crystal  symmetry  case  observed  theory  remark  result
HfZrTiPd₄As₄  No. 6  free carriers (electrons)  -  r²SCAN with spin–orbit coupling  The undoped crystal's own electrons and holes change the coefficient by 10 μV/K or more up to 10²⁰ per cm³ at 300 K, up to 10²¹ at 600 K and up to 10²¹ at 900 K, and the second set's often at heavier doping and lower temperature too. Those values, of which some even have their sign reversed, hang on the overlap, and on giving electrons and holes the same relaxation time. r2SCAN can close a real gap. HSE06 gives these bands no gap  maximum PF/τ at 300 K 3.4 ×10¹⁰ W/(m K² s); maximum PF/τ at 600 K 4.4 ×10¹⁰ W/(m K² s); maximum PF/τ at 900 K 1.8 ×10¹⁰ W/(m K² s)
CdSO3-II  P21/c  -  -  r²SCAN shifted to the HSE06 gap  -  refractive index n for 589 nm light polarised at 4° to the c axis 1.76; n_b(589 nm) 1.77; n (λ = 589 nm, E nearly ⊥ bc) 1.81
Li₇MnN₄  No. 137  -  -  DFT (r2SCAN)  -  formation energy from the elements -0.67 eV atom⁻¹
YAgBi₂S₅  No. 36  -  -  r²SCAN+rVV10  -  number of 3p electrons per sulfur atom in filled states 4.7; occupied S 3p band centre relative to the VBM -2.83 eV
LaCuAs₂  No. 129  -  -  r²SCAN+rVV10  -  formation energy from the elements -1.00 eV atom⁻¹
ruthenium diboride (RuB₂)  No. 59  -1% equibiaxial strain in (100)  -  MACE-MPA-0 (machine-learned potential)  without LO-TO splitting  highest optical phonon frequency at Γ 709 1/cm
NaF(100) with a PbSe(100) overlayer  -  -  -  r²SCAN+rVV10 with HSE06 band edges  -  valence-band offset (PbSe minus NaF) 4.36 eV; conduction-band offset (PbSe minus NaF) -4.17 eV
Li8TiO6  P63cm  -  -  hybrid DFT (HSE06)  -  calculated E_gap 5.96 eV
SiC(110) [F4̄3m] with a RbAlF₄(001) overlayer  -  -  -  r²SCAN+rVV10 with HSE06 band edges  -  valence-band offset (RbAlF₄ minus SiC) -1.19 eV; conduction-band offset (RbAlF₄ minus SiC) 6.25 eV
MgAg₂Zn  No. 225  Li_{Mg}, site fraction 1/8  -  PET-MAD-S 1.6 (machine-learned potential)  -  substitution energy E_sub -0.11 eV
NiPd₅Pt₂  No. 139  -  -  DFT (r2SCAN)  -  magnetic polarization J 0.34 T; spin polarization at E_F -51 %
Rb₄Y₃PuTe₈  No. 166  -  -  r²SCAN+rVV10  -  ΔE to next VB (same spin) 0.04 eV
gallium(III) sulfide (Ga₂S₃)  No. 167  -  Ga2S3 (Cc): volume = 21.34 Å³/atom (294 K, diffraction)  hybrid DFT (HSE06)  -  cell volume per atom 18.1 Å³/atom
BaY₆Si₃B₆O₂₄F₂  No. 156  free carriers (electrons)  -  HSE06 with spin–orbit coupling  -  S (300 K, doping 1e+18 cm⁻³) -471 uV/K; S (300 K, doping 1e+19 cm⁻³) -277 uV/K; S (300 K, doping 1e+20 cm⁻³) -110 uV/K
Ba3Sr2Cl10  R-3m  -  -  r²SCAN+rVV10  -  cell volume per atom 30.6 Å³/atom
Co₃Mn₄O₁₄  No. 5  -  -  r²SCAN+U+rVV10  -  sliding energy barrier 0.17 meV/Å^2; energy barrier for interlayer sliding at the more resistant gap if two exist 0.40 meV/Å^2